## Sr3Ag2Sn4 [C2/m]
r²SCAN results
unscreened Drude plasma energy: 2.85 eV
smallest eigenvalue of the unscreened plasma frequency tensor: 2.07 eV
energy of the lowest-lying plasmon: 11.26 eV
solar energy absorption of an opaque layer: 55 %
visible light transmission (VLT) through a 10 nm film: 28 %
spectral extent of optical hyperbolicity: 0.00 eV

## Ga4Ru2Zr3 [C2/m, No. 12]
r²SCAN results
unscreened Drude plasma energy: 3.07 eV
smallest eigenvalue of the unscreened plasma frequency tensor: 2.48 eV
energy of the lowest-lying plasmon: 16.71 eV
solar energy absorption of an opaque layer: 45 %
visible light transmission (VLT) through a 10 nm film: 23 %
spectral extent of optical hyperbolicity: 0.00 eV

## TaSe2 [P63mc]
r2SCAN+rVV10 results
unscreened Drude plasma energy: 4.28 eV
smallest eigenvalue of the unscreened plasma frequency tensor: 1.55 eV
energy of the lowest-lying plasmon: 20.86 eV
plasmonic FOM (−Re ε/Im ε) at 633 nm: 0.14
solar energy absorption of an opaque layer: 54 %
observed: TaSe2 (P63/mmc): plasma energy 0.746 eV (single crystal, along c, polarised reflectivity)

## Fe2NiPt3 [P4/mmm, No. 123]
r²SCAN results
unscreened Drude plasma energy: 6.55 eV
smallest eigenvalue of the unscreened plasma frequency tensor: 5.55 eV
energy of the lowest-lying plasmon: 21.74 eV
plasmonic FOM (−Re ε/Im ε) at 633 nm: 0.16
solar energy absorption of an opaque layer: 34 %
visible light transmission (VLT) through a 10 nm film: 15 %